DFT (r2SCAN) run on rock-salt NbC [Fm-3m] finished: average volume per atom = 11.2 Å³/atom; vs observed: volume 11.16 Å³/atom (diffraction)
DFT (r2SCAN) run on Ag3CuF7 [Cm] finished: stiffness coefficient c46 = -3.5 GPa
SevenNet-l3i5 (machine-learned potential) run on tetragonal AgCu2AsSe4 [I-42m] finished: second-order elastic constant C44 = 13.80 GPa, isotropic Poisson ratio (VRH) = 0.394, aggregate compressional wave velocity V_P = 3.517 km/s, isotropic aggregate V_S = 1.474 km/s, θ_D^el = 173.1 K
r²SCAN+rVV10 run on hexagonal Co(10-10) deposited on hexagonal MnSb(10-11) finished: W_sep = 3.25 J/m2, d_min (film–substrate) = 2.39 angstrom, ΔΦ (Co relative to MnSb) = 1.34 eV
HSE06 with spin–orbit coupling run on Ca2SeS [R-3m], electrons finished: S at carrier concentration 1e+18 cm⁻³ and T = 600 K = -582 μV K⁻¹, S at carrier concentration 1e+19 cm⁻³ and T = 600 K = -385 μV K⁻¹, S at carrier concentration 1e+20 cm⁻³ and T = 600 K = -196 μV K⁻¹, S at carrier concentration 1e+21 cm⁻³ and T = 600 K = -61 μV K⁻¹
MACE-MPA-0 (machine-learned potential) run on orthorhombic Ta2RuAl [Immm] finished: enthalpy of formation = -0.33 eV per atom
r²SCAN with spin–orbit coupling run on hexagonal tungsten bronze-type aluminium trifluoride, valence-band holes (remark: The holes are so heavy that they may hop rather than move in bands, which the calculation assumes) finished: S at carrier concentration 1e+18 cm⁻³ and T = 300 K = 733 μV K⁻¹, S at carrier concentration 1e+19 cm⁻³ and T = 300 K = 535 μV K⁻¹, S at carrier concentration 1e+20 cm⁻³ and T = 300 K = 340 μV K⁻¹, S at carrier concentration 1e+21 cm⁻³ and T = 300 K = 165 μV K⁻¹
DFT (r2SCAN) run on triclinic LiLa2YHfTiO9(1-13) slab [P-1] finished: surface ionization energy = 5.95 eV
r²SCAN+rVV10 run on Rb3LaU2Te6 [C2/m] finished: energy above the hull (EAH) = 0.0 meV per atom, atomization energy per atom = 4.23 eV per atom, ρ = 5.74 g/cm^3, heat of formation with spin-orbit effects included = -1.387 eV per atom
DFT (r2SCAN) run on RbClO4 [Pnma] finished: K/G = 2.64, v_l = 3.01 km/s, transverse sound velocity = 1.51 km/s, mean sound velocity v_m = 1.69 km/s, T_Debye = 197 K, lower limit of lattice thermal conductivity = 0.51 W m-1 K-1
DFT (r2SCAN) run on monoclinic ordered GeSe0.5S0.5 [P2_1/m] finished: ρ = 4.54 g/cm^3, E_hull (compound itself excluded from the hull) = 46 meV per atom, atomization energy per atom = 3.53 eV per atom
r²SCAN+rVV10 run on trigonal ordered MoSe1.5S0.5 [P3m1] finished: vibrational Helmholtz free energy at 50 K = 42 meV per atom, vibrational Helmholtz free energy at 100 K = 40 meV per atom, vibrational Helmholtz free energy at 200 K = 26 meV per atom, vibrational Helmholtz free energy at 298 K = 3 meV per atom, vibrational Helmholtz free energy at 600 K = -109 meV per atom, vibrational Helmholtz free energy at 1000 K = -316 meV per atom
rev-vdW-DF2 run on MnPS3 [C2/m] finished: net magnetization = 0.00 μB/atom
OFR2 run on hauerite (manganese disulphide) finished: enthalpy of formation = -0.50 eV per atom; vs observed: formation enthalpy -223.8 kJ/mol (hauserite, 298.15 K)
DFT (r2SCAN) run on trigonal Sr3TiGe2O9 [P-3m1] finished: number of 2p electrons per oxygen atom in filled states = 5.1, occupied O 2p band centre relative to the VBM = -2.39 eV
r²SCAN with spin–orbit coupling run on monoclinic CsAu2F7 [C2/c], valence-band holes (remark: The holes are so heavy that they may hop rather than move in bands, which the calculation assumes) finished: S at carrier concentration 1e+18 cm⁻³ and T = 900 K = 814 μV K⁻¹, S at carrier concentration 1e+19 cm⁻³ and T = 900 K = 616 μV K⁻¹, S at carrier concentration 1e+20 cm⁻³ and T = 900 K = 418 μV K⁻¹, S at carrier concentration 1e+21 cm⁻³ and T = 900 K = 218 μV K⁻¹